Computed values

Within HSE06 hybrid DFT, CsNa2P in Pmmn is found to have a calculated band gap of 0.98 eV.
Within HSE06 hybrid DFT, Ba5SrB2P2O6 in P-6m2, No. 187 is found to have a calculated band gap of 2.56 eV.
MgRh3In2 in Cmmm was studied in r2SCAN meta-GGA, where its calculated band gap equals 0.00 eV.
NaLiSc2Se4 in I-4, No. 82 was studied in SCAN, where its calculated band gap equals 2.76 eV.
Sb5Se8 in F-43m, No. 216 was studied in r2SCAN+rVV10, where its calculated band gap equals 0.00 eV.
Within HSE06 hybrid DFT, KSrNbSe4 in P21/m is found to have a calculated band gap of 2.35 eV.
La5Al2Ge2 in Cmce, No. 64 was studied in r2SCAN meta-GGA, where its calculated band gap equals 0.00 eV.
Fr2PoCl6 in Fm-3m, No. 225 was studied in HSE06 hybrid DFT, where its calculated band gap equals 4.09 eV.
Within HSE03, C10H7F2N3O in P-1, No. 2 (at 0.5 GPa) is found to have a calculated band gap of 4.05 eV.
Ga2SeTe2 in R-3m (on the lattice of Sb2SeTe2) was studied in HSE06 hybrid DFT, where its calculated band gap equals 0.00 eV. In the lab, unstrained Ga2SeTe2 (defect zincblende with ordered vacancy planes, F-43m) shows a band gap of 1.22 eV (optical transmission and reflectance).
selenium dioxide (SeO2) in Aea2, No. 41 was studied in HSE06+D3(BJ), where its calculated band gap equals 2.70 eV.
Within r2SCAN meta-GGA, PdPt3Ge2 in Pmc21, No. 26 is found to have a calculated band gap of 0.00 eV.